Simulation summary

- Nb4BeC2 (space group P-3m1): r2SCAN meta-GGA net magnetic moment μ 0.00 μ_B/atom
- K3TaNb2B6O18 (space group Pc): r2SCAN meta-GGA net magnetic moment μ 0.00 μ_B/atom
- tetragonal Co5Al3 (space group P4/mmm, #123): r2SCAN meta-GGA net magnetic moment μ 0.67 μ_B/atom
- monoclinic Ba2PuO2(AsO4)2 (space group C2/m, #12): r2SCAN meta-GGA net magnetic moment μ 0.13 μ_B/atom
- orthorhombic MnCoGe (space group Pnma, #62): DFT-LDA net magnetic moment μ 1.18 μ_B/atom; vs lab value: saturation moment per atom = 1.38 μB (TiNiSi type, approximate)
- rhombohedral Sc3CrS6 (space group R-3, #148): r2SCAN meta-GGA net magnetic moment μ 0.30 μ_B/atom
- GdNiAl4Ge2 (space group R-3m): r2SCAN meta-GGA net magnetic moment μ 0.00 μ_B/atom; vs lab value: saturation moment per atom = 0.8413 μB (polycrystal, in a saturating field, 3 K, VSM magnetisation at 80 kOe)
- tetragonal CoPtCuAl5 (space group P4mm, #99): r2SCAN meta-GGA net magnetic moment μ 0.10 μ_B/atom
- La4SnBi2 (space group I-42d): r²SCAN+rVV10 net magnetic moment μ 0.26 μ_B/atom
- orthorhombic MgTi2 (space group Cmcm, #63): r2SCAN meta-GGA net magnetic moment μ 0.00 μ_B/atom
- orthorhombic CsZr4Ga2Sb2 (space group Cmmm, #65): r2SCAN meta-GGA net magnetic moment μ 0.00 μ_B/atom
- hexagonal CoNiPt2 (space group P-6m2, #187): r2SCAN meta-GGA net magnetic moment μ 0.88 μ_B/atom